CdP4O11 in P-1
functional: r²SCAN
bulk modulus B0: 29 GPa

Ni2B in Fddd
functional: r²SCAN
bulk modulus B0: 278 GPa
experiment: Ni2B (I4/mcm): bulk modulus 236.8 GPa (powder, high-pressure X-ray diffraction)

ordered Ba0.5Sr0.5Mg2 in Imm2
functional: PET-OMat-S (machine-learned potential)
bulk modulus B0: 19 GPa

SrPt3Si2 in P6/mmm
functional: r²SCAN
bulk modulus B0: 151 GPa

MnCu6Zn in C2/m
functional: r²SCAN
bulk modulus B0: 143 GPa

CdBe2HgTe4 in I-42m
functional: r²SCAN
bulk modulus B0: 49 GPa

Li2Mn4FeAlO8 in Cc
functional: r²SCAN+U
bulk modulus B0: 100 GPa

Mg4Ir2InSn in P-6m2
functional: r²SCAN
bulk modulus B0: 99 GPa

ordered CdS0.6Te0.4 in C2
functional: PET-OMAD-S (machine-learned potential)
bulk modulus B0: 51 GPa

Mg2SiO4 in P-3m1
functional: rigid-ion Morse (force field)
bulk modulus B0: 114 GPa
experiment: Mg2SiO4 (olivine, Pnma): bulk modulus 128 GPa (ambient-pressure elasticity measurements)

MgFeTiO4 in P4122
functional: r²SCAN+U
bulk modulus B0: 164 GPa

C8H8Ag2N6O11Zn in P-1
functional: r²SCAN+rVV10
bulk modulus B0: 38 GPa

CuAlGeS4 in I-4
functional: r²SCAN
bulk modulus B0: 51 GPa

KGaGeSeS3 in P1
functional: PET-OMat-S+D3(BJ) (machine-learned potential)
bulk modulus B0: 22 GPa

CrV3S6 in P-1
functional: r²SCAN
bulk modulus B0: 69 GPa

Fe10AlB3 in Fm-3m
functional: r²SCAN
bulk modulus B0: 187 GPa

Sc3Co2In in P4/mmm
functional: r²SCAN
bulk modulus B0: 90 GPa

BaNiCu in P-6m2
functional: SG4
bulk modulus B0: 53 GPa

LaNiIr in Imma
functional: r²SCAN
bulk modulus B0: 148 GPa

Ba5TaN4F2 in Amm2
functional: r²SCAN
bulk modulus B0: 60 GPa

Gd2Mo3O12 in P-42_1m
functional: r²SCAN
bulk modulus B0: 62 GPa

AgInGeS4 in I-4
functional: r²SCAN
bulk modulus B0: 35 GPa

Fe11O16 in Cc
functional: r²SCAN+U
bulk modulus B0: 166 GPa

double perovskite Ba2MgUO6
functional: r²SCAN
bulk modulus B0: 116 GPa